Simulation summary

When AlSiPOx glass (Al:Si:P = 55:26:19) is calculated with r2SCAN+rVV10 (remark: a learned potential made the glass), the k_min(300 K) in the Cahill-Pohl model is 1.2 W/(m K), the high-temperature amorphous limit of thermal conductivity (Cahill–Pohl) is 1.4 W/(m K), the compressional wave velocity is 6.50 km/s and the transverse speed of sound is 3.76 km/s.

When a P212121 Ag2GeO3(011)/P42/mnm SnO2(100) stack is calculated with r2SCAN+rVV10, the interface separation energy is 1.32 J/m², the minimum distance across the interface d_min is 1.94 Å and the interface dipole is -1.30 eV.

When Rb2SnTe2 in Cmc21, #36 is calculated with r2SCAN+rVV10, the E_f is -0.88 eV per atom.

When the 99Ru Mössbauer spectrum of Ru2GaSn in Fm-3m, #225 is calculated with r²SCAN, the Ru Mössbauer shift δ (w.r.t. Ru metal) is -0.70 mm/s and the quadrupole coupling eQV_zz at the Ru site is 0.00 mm/s.

When Si2Te in Cmcm, #63 is calculated with r2SCAN+rVV10, the phonon MFP at 50% of cumulative κL at 300 K from the Boltzmann transport equation with r2SCAN is 36.2 nm and the four-phonon scattering fraction for heat-carrying modes at 300 K from the Boltzmann transport equation with r2SCAN is 11.0 %.

We ran r²SCAN on Rb2U3O8(IO3)4 in P-1 and found that its elastic modulus c11 is 89.2 GPa, its elastic modulus c12 is 9.0 GPa, its elastic modulus c13 is 14.4 GPa, its elastic modulus c22 is 28.2 GPa, its elastic modulus c23 is 11.7 GPa and its elastic modulus c33 is 35.3 GPa.

We ran r²SCAN on Sr2Ag4AuGa3 in P-4m2, #115 and found that its optical reflectivity R at 450 nm is 65 %, its optical reflectivity R at 550 nm is 72 %, its optical reflectivity R at 633 nm is 71 % and its optical reflectivity R at 650 nm is 72 %.

When n-type carriers in SrGeOSe2 in P212121, #19 is calculated with HSE06 with spin–orbit coupling, the 300 K Seebeck coefficient when doped to 1e+18 carriers per cubic centimeter is -346 μV K⁻¹, the 300 K Seebeck coefficient when doped to 1e+19 carriers per cubic centimeter is -163 μV K⁻¹ and the 300 K Seebeck coefficient when doped to 1e+20 carriers per cubic centimeter is -48 μV K⁻¹.

When Cs2Cu3HfF12 in R-3m, #166 is calculated with r2SCAN+U, the formation energy relative to the convex hull is 1 meV per atom, the D_calc is 4.75 g/cc and the ΔEf with SOC is -2.803 eV per atom.

In experiments on TeO3 (R-3c), the formation enthalpy is -348 kJ/mol (298 K). In experiments on TeO3 (amorphous, α), the density is 5.075 g/cm³ (289 K). When TeO3 in C2/m, #12 is calculated with r2SCAN+rVV10, the formation energy relative to the convex hull is 72 meV per atom, the energy of cohesion is 3.71 eV per atom, the D_calc is 5.39 g/cc and the ΔEf with SOC is -0.926 eV per atom.

We ran r2SCAN+rVV10 on Nd4N2Te3 in Pnma, #62 and found that its mh* (∥ a) is 0.23 m₀, its mh* (∥ c) is 2.2 m₀ and its mh* along b is 3.1 m₀.

We ran r²SCAN on Y2MgPt4Al3 in P-4m2, #115 and found that its position of the reflectivity dip is 440 nm and its R_min at the reflectivity dip is 34 %.

When BaCaMg in I4mm, #107 (+1% biaxial strain in the (110) plane) is calculated with MS1, the D(E) averaged from about 0.2 eV below to about 0.2 eV above EF is 1.095 states/eV per atom, the mean magnitude of the group velocity on the Fermi surface is 3.284 10⁵ m/s, the strain energy per atom is 0.716 meV per atom and the average in-plane stress (tensile positive) is 0.351 GPa.

We ran r²SCAN on Mg3Rh3Bi in R-3m, #166 and found that its DOS at EF with SOC is 0.47 per eV per atom.

When YHf2Pt2 in I4/mmm is calculated with r²SCAN, the DOS at EF with SOC is 0.68 per eV per atom and the cohesive energy including spin-orbit coupling is 6.28 eV per atom.

We ran r²SCAN on La2CuSi3 in Fmmm, #69 and found that its elastic modulus c11 is 202 GPa, its elastic modulus c12 is 53.7 GPa, its elastic modulus c13 is 46.9 GPa, its elastic modulus c22 is 143 GPa, its elastic modulus c23 is 51.3 GPa and its elastic modulus c33 is 205 GPa.

We ran r²SCAN on BaCeZn2Si2 in P-3m1, #164 and found that its magnitude of the Zn quadrupole coupling constant is 19.8 MHz, its highest Zn NQR frequency is 5.95 MHz, its Vzz(Si) is -0.99 ×10²¹ V/m² and its Si-site field-gradient asymmetry parameter is 0.00.

We ran r2SCAN+rVV10 on Sn4Te5 in P-3m1, #164 and found that its bulk modulus B is 36 GPa.

We ran HSE06+D3(BJ) on PtS2Cl6 in P-1, #2 (at 2 GPa) and found that its lowest q = 0 optical phonon frequency ν_opt (minus sign if imaginary) is 68.46 cm-1.

We ran r²SCAN on the Ho3VO6 (12-32) surface in R-3, #148 and found that its surface energy σ is 1.53 J/m².

When Ba2ScTaSe6 in R-3m, #166 is calculated with r2SCAN+rVV10, the DOS at EF with SOC is 0.02 per eV per atom.

When Pd5Sn in Cmme, #67 is calculated with r²SCAN, the DOS at EF with SOC is 0.47 per eV per atom.

We ran optB88-vdW on NiAs-type IrSn and found that its calculated VBM–CBM gap is 0.00 eV.

When Tl2Hg2PdCl8 in C2/m, #12 is calculated with r2SCAN+rVV10, the modulus of rigidity is 9.7 GPa, the Young modulus is 25.2 GPa, the Poisson ratio (ν) is 0.31, the D_calc is 5.87 g/cc, the bulk modulus B is 21.1 GPa and the universal anisotropy is 0.75.

Experimentally, unstrained RbPrSe2 (R-3m) has a volume of 32.34 Å³/atom (153 K, diffraction). When RbPrSe2 in R-3m, #166 (+2.4% biaxial strain in the (10-10) plane) is calculated with MACE-MPA-0 (machine-learned potential), the atomic volume is 35.1 Å³ per atom.

When CeTeCl in P4/nmm, #129 is calculated with HSE03, the magnetization M is 0.33 μB/atom.

We ran r2SCAN+rVV10 on USnF6 in P2/c, #13 and found that its saturation magnetization is 0.19 T.

When nitrogen on the oxygen site (NO) in Mg2(BO3)F in Pnma, #62 (site 4c at 0.24 0.25 0.0, in the growth that favours it most) is calculated with r2SCAN with HSE06 band edges, the midgap formation energy is 2.39 eV.

We ran r2SCAN shifted to the HSE06 gap with spin–orbit coupling on K2TlBiCl6 in R3, #146 and found that its long-wavelength refractive index is 1.88, its ε_inf is 3.55, its RI at 589 nm is 1.99, its static electronic birefringence is 0.015, its birefringence at a wavelength of 589 nm is 0.018 and its energy at which direct absorption first reaches 1 per micrometre is 2.71 eV.

We ran r2SCAN+rVV10 on RbSnBr2Cl in I4/mcm, #140 and found that its electron density-of-states effective mass is 1.3 m₀, its conduction band effective density of states Nc at 300 K is 3.9e+19 cm^-3, its spacing of the two lowest CBs is 0.00 eV, its hole effective mass mp* is 0.14 m₀, its valence band DOS mass is 0.13 m₀ and its 300 K effective density of valence-band states NV is 1.1e+18 cm^-3.

When TlV2O4(IO3)3 in Ima2, #46 is calculated with r²SCAN, the ΔE(VB1–VB2) is 0.00 eV.

When Sc6AsP2Te3 in C2/m, #12 is calculated with r²SCAN, the bulk modulus B is 82 GPa.